DFT results

monoclinic Ni₅O₄(AsO₄)₂ (space group C2, No. 5)
functional: r²SCAN+U
maximum magnetic moment on an individual atom: 1.68 μ_B
spontaneous magnetization: 0.12 T
FM stabilisation energy against the most favourable competing order: -3 meV per magnetic atom

orthorhombic PaTcH₅ (space group Immm, No. 71)
functional: DFT (r2SCAN)
unscreened Drude plasma energy: 1.93 eV
lowest of the three principal unscreened plasma energies: 0.86 eV
lowest plasmon energy: 16.46 eV
solar absorptance α_s (opaque): 55 %
luminous transmittance T_lum for a 10 nm thin film: 26 %
hyperbolic spectral bandwidth Δ(ħω): 0.00 eV

tetragonal Ba₂Cu₂BiSb (space group P4̄m2, No. 115)
functional: hybrid DFT (HSE06)
volume per atom: 30.3 Å3/atom

Pd6PtBi2 (space group C2/m)
functional: DFT (r2SCAN)
average Bader volume of Pd: 16.3 Å3
average Bader volume of Pt: 19.0 Å3
average Bader volume of Bi: 18.5 Å3

tetragonal Pd₉GaSn₂ (space group I4mm, No. 107)
functional: DFT (r2SCAN)
electronic density of states N(E_F) with SO coupling: 0.38 per eV per atom

orthorhombic Rb₃CoO₂ (space group Pnma, No. 62)
functional: r²SCAN and HSE06
frequency of the strongest IR mode: 720 cm-1
IR intensity of the most intense mode: 558 km/mol
sum of IR intensities: 1528 km/mol
highest infrared-active longitudinal optical mode frequency: 762 cm-1

Zn3(PO4)2 (space group P-1)
functional: DFT (r2SCAN)
average Bader volume of Zn: 10.1 Å3
average Bader volume of P: 2.7 Å3
average Bader volume of O: 13.7 Å3

monoclinic Sr₂HfBiO₆ (space group C2/m, No. 12)
functional: SevenNet-0 (machine-learned potential)
heat of formation: -2.60 eV/atom

cubic BaY₂O₄ (space group Fd3̄m, No. 227), +2.25% biaxial strain in the (110) plane
functional: DFT (r2SCAN)
lowest zone-centre optic mode frequency (negative when imaginary): 103.3 cm-1
Tr(κ_L)/3 at room temperature: 7.087 W m-1 K-1
Tr(κ_L)/3 at room temperature with zero isotopic mass variance: 7.099 W m-1 K-1
experimental value: unstrained BaY2O4 (Pnma): thermal conductivity = 3.9 W/(m K) (polycrystal, 88% dense, 298 K, laser flash with Neumann-Kopp heat capacity)

orthorhombic Sr₃Se₂S (space group Immm, No. 71), n-type conduction
functional: r²SCAN with spin–orbit coupling
highest power factor normalised by the relaxation time at room temperature: 10 ×10¹⁰ W/(m K² s)
highest power factor normalised by the relaxation time at 600 K: 28 ×10¹⁰ W/(m K² s)
highest power factor normalised by the relaxation time at 900 K: 49 ×10¹⁰ W/(m K² s)

triclinic C₁₆H₁₇ClO (space group P1̄, No. 2)
functional: r²SCAN+rVV10
heat of formation: -0.12 eV/atom

I4/mmm WSi2(101) on Pmn21 WTe2(001)
functional: r²SCAN+rVV10
ideal work of separation (W_sep): 0.42 J m⁻²
closest atomic contact across the interface: 2.57 Å
contact potential difference Φ(WSi₂) − Φ(WTe₂): 0.55 eV

orthorhombic ScMoSi (space group Pnma, No. 62)
functional: DFT (r2SCAN)
bulk modulus: 150 GPa

V₂AlC MAX phase, Si in dilute solid solution
functional: DFT (r2SCAN)
remark: it replaces Al; with a chemical potential of -0.67 eV for the replaced atom
impurity solution energy relative to its pure element: -0.62 eV

Na2CuCoF6 (space group P21/c)
functional: hybrid DFT (HSE06)
magnitude of the largest Co magnetic moment within atomic spheres: 2.61 μ_B
magnitude of the largest Cu magnetic moment within atomic spheres: 0.82 μ_B

cubic SrWF₆ (space group Fm3̄m, No. 225)
functional: DFT (r2SCAN)
remark: without LO-TO splitting
ω_max(Γ): 650 cm-1

monoclinic BaPd₂SnBi (space group P2₁/m, No. 11)
functional: r²SCAN+rVV10
Ba 5d partial density of states at the Fermi level per eV per Ba atom: 0.29
Pd 4d partial density of states at the Fermi level per eV per Pd atom: 0.25
Sn 5s partial density of states at the Fermi level per eV per Sn atom: 0.050
Sn 5p partial density of states at the Fermi level per eV per Sn atom: 0.50
Bi 6s partial density of states at the Fermi level per eV per Bi atom: 0.052
Bi 6p partial density of states at the Fermi level per eV per Bi atom: 0.50

orthorhombic CaLaRhAu (space group Amm2, No. 38)
functional: DFT (r2SCAN)
electronic density of states N(E_F) with SO coupling: 0.54 per eV per atom

orthorhombic RaSeCl (space group Immm, No. 71)
functional: r²SCAN with spin–orbit coupling
spin splitting of the valence band: 0.00 meV
α (VB spin splitting): 0.00 eV Å
CB spin splitting: 0.00 meV
spin-splitting parameter α of the conduction band: 0.00 eV Å

monoclinic BaCaWF₇ (space group P2₁/c, No. 14)
functional: r²SCAN+U
electron m* at 15° relative to the a axis: 0.54 mₑ
effective electron mass in the b direction: 0.56 mₑ
effective electron mass at 15° to the ab-plane normal: 0.59 mₑ

fct FePt, neutral Pt-site vacancy (VPt), Pt-rich
functional: DFT (r2SCAN)
defect formation energy (no ionic relaxation): 2.53 eV
ΔM_tot: 0.3 μ_B

monoclinic Na₂Cu(AsO₄)(CO₃) (space group P2₁/m, No. 11)
functional: r²SCAN shifted to the HSE06 gap
computed energy difference ΔE (absorption onset minus band gap): 0.00 eV
energy at which direct absorption first reaches 10 per micrometre: 2.64 eV
optical absorption coefficient for vertical transitions at a wavelength of 589 nm: 0.00 per μm
maximum theoretical PV efficiency for a 0.5-micrometer-thick absorber (direct absorption only): 12.9 %

tetragonal Zr₂MoB₂ (space group P4/mbm, No. 127)
functional: DFT (r2SCAN)
principal component of the electric field gradient at the zirconium site: 3.82 ×10²¹ V/m²
η_Q(Zr): 0.52
magnitude of the Zr quadrupole coupling constant: 16.2 MHz
Zr NQR frequency ν_NQR (highest line): 4.65 MHz
principal component of the electric field gradient at the molybdenum site: 9.70 ×10²¹ V/m²
η_Q(Mo): 0.00

La2PdGa10 (space group I4/mmm)
functional: DFT (r2SCAN)
real part of the dielectric function at 633 nm: -4.7
ε″(633 nm): 29